Computed values

DFT (LDA) predicts that rock-salt indium phosphide (InP) has a mean linear thermal expansion coefficient at 300 K of 16.90 10⁻⁶/K, a mean Grüneisen parameter at 300 K of 2.237, a heat capacity at constant pressure at 300 K of 49.94 J/(mol K) and an entropy at 298.15 K of 73.22 J/(mol K). In the lab, InP (F-43m) shows a Grüneisen parameter of 0.6 (high-temperature value, thermal expansion) and a standard entropy of 59.8 J/(mol K) (298.15 K, evaluated compilation). In the lab, InP (sphalerite, F-43m) shows a linear thermal expansion coefficient of 4.6 10⁻⁶/K (300 K) and a heat capacity of 45.4 J/(mol K) (298.2 K).
DFT (r2SCAN) gives BiSc6S3 (space group P21/m) an energy above hull of 91 meV/atom, a cohesive energy of 4.91 eV/atom, a states at Fermi level of 0.54 per eV per atom, an unenhanced Sommerfeld coefficient of 12.7 mJ/(mol K²), a density of 4.59 g/cm³ and a formation energy with spin-orbit coupling of -1.373 eV/atom.